First-principles data

According to SevenNet-0 (machine-learned potential), Nb3CoNi2Si3 [P3m1] (remark: without LO-TO splitting) has a highest optical phonon frequency at Γ of 333 cm-1. At the DFT (r2SCAN) level, CuGePS [No. 160] (applied [1-100]–[11-20] shear of +3.38%) (remark: without LO-TO splitting) shows a highest optical phonon frequency at Γ of 406 cm-1. At the DFT (r2SCAN) level, TaW3Mo4 [Pmmm] (remark: without LO-TO splitting) shows a highest optical phonon frequency at Γ of 270 cm-1. According to DFT-LDA, Sn2AsTe [No. 166] (remark: without LO-TO splitting) has a highest optical phonon frequency at Γ of 140 cm-1. At the r²SCAN+D3(BJ) level, wurtzite BP (remark: without LO-TO splitting) shows a highest optical phonon frequency at Γ of 825 cm-1. Measurements on BP (zinc blende, F-43m) find a highest zone-centre phonon of 794 cm⁻¹ (300 K, Raman scattering). According to r²SCAN+D3(BJ), magnesium thorium bromide (MgThBr6) [No. 12] (remark: without LO-TO splitting) has a highest optical phonon frequency at Γ of 251 cm-1. According to DFT (PBEsol), barium strontium gallium silicide (BaSrGa2Si2) [No. 99] (remark: without LO-TO splitting) has a highest optical phonon frequency at Γ of 261 cm-1. At the PBEsol+SOC level, Ag3Cd [Pm-3m] (remark: without LO-TO splitting) shows a highest optical phonon frequency at Γ of 163 cm-1. According to DFT (PBEsol), InGa3N3As [No. 156] (using the InAl3N3As cell parameters) (remark: without LO-TO splitting) has a highest optical phonon frequency at Γ of 649 cm-1. According to MACE-MPA-0 (machine-learned potential), FeCoAl intermetallic [No. 194] (remark: without LO-TO splitting) has a highest optical phonon frequency at Γ of 366 cm-1. According to PET-OMAD-S (machine-learned potential), strontium zinc phosphide (SrZn2P2) [No. 164] (remark: without LO-TO splitting) has a highest optical phonon frequency at Γ of 311 cm-1. In experiments on SrZn2P2 (P-3m1), the highest zone-centre phonon is 313 cm⁻¹ (film, Raman). At the DFT (PBEsol) level, Rh5Pt intermetallic [No. 65] (remark: without LO-TO splitting) shows a highest optical phonon frequency at Γ of 236 cm-1.